| compound | symmetry | theory | remark | E_form [eV/atom] | experiment |
|---|---|---|---|---|---|
| YAG (YAG) | Ia3̄d, no. 230 | revTPSS | - | -3.34 | formation enthalpy -7177 kJ/mol (298 K, calorimetry) |
| Hf2TaNbCr8 | P-4m2 | AM05 | - | -0.10 | - |
| Li₄Co₃V(PO₄)₄ | Pm, no. 6 | r2SCAN+U | - | -2.35 | - |
| NiAsS₄ | C2/m, no. 12 | DFT (r2SCAN) | doubtful: it includes the strain energy of another functional's geometry | -0.16 | - |
| InB₃P₂Sb₂ | Cmm2, no. 35 | MACE-MPA-0 (machine-learned potential) | doubtful: it relaxed to a cell whose proportions differ from the given one's by over 8% | 0.24 | - |
| Rh-Ir-Pt compound Rh₇IrPt₄ | P3̄m1, no. 164 | DFT (r2SCAN) | - | -0.01 | - |
| Hf₂AlC (hafnium aluminum carbide) | R3̄m, no. 166 | DFT (r2SCAN) | - | -0.76 | - |
| K₈At₃Br₄ | C2/m, no. 12 | r2SCAN+rVV10 | - | -1.60 | - |
| CaIn2O4 | P21/m | DFT (LDA) | doubtful: it includes the strain energy of another functional's geometry | -2.22 | - |
| MgIr2In | Fm-3m | PET-OMAD-S (machine-learned potential) | - | -0.20 | - |
| orthorhombic dicalcium germanide | - | HSE06+D3 | - | -0.74 | - |
| TlMn₃Br₈ (thallium manganese bromide) | R3̄m, no. 166 | r2SCAN+U+rVV10 | - | -1.07 | - |
| Ti-Rh-Pt compound Ti₄Rh₄Pt₅ | I4/m, no. 87 | DFT (r2SCAN) | - | -0.83 | - |
| YLuAl2O6 | P4/mmm | hybrid DFT (HSE06) | - | -3.29 | - |
| Al₄PAs₂Sb | I4̄2m, no. 121 | SG4 | - | -0.29 | - |
| Ni₂CoMoO₆ (nickel cobalt molybdenum oxide) | P1̄, no. 2 | r2SCAN+U | - | -1.50 | - |
| BiSnNb₂S₄ (bismuth tin niobium sulfide) | P3̄m1, no. 164 | r2SCAN+rVV10 | - | -0.95 | - |
| Co-Rh-Ni compound Co₆RhNi | Pmm2, no. 25 | MACE-MPA-0 (machine-learned potential) | - | 0.02 | - |
| Ba₅VMo₄O₂₀ (barium vanadium molybdenum oxide) | P1̄, no. 2 | r2SCAN+U | - | -2.63 | - |
| SrCu₃O₄ (strontium copper oxide) | P4/mmm, no. 123 | DFT (r2SCAN) | - | -1.32 | - |
| C2H8NCl | P21/m | r2SCAN+rVV10 | - | -0.41 | - |
| GdBiCr₂O₈ (gadolinium bismuth chromium oxide) | Imm2, no. 44 | r2SCAN+U | - | -2.19 | - |
| Hf-Zr-Al-Bi compound Hf₃Zr₃AlBi₂ | P6̄2m, no. 189 | DFT (r2SCAN) | - | -0.43 | - |
| PbZnF₆ (lead zinc fluoride) | R3̄, no. 148 | DFT (r2SCAN) | - | -2.29 | - |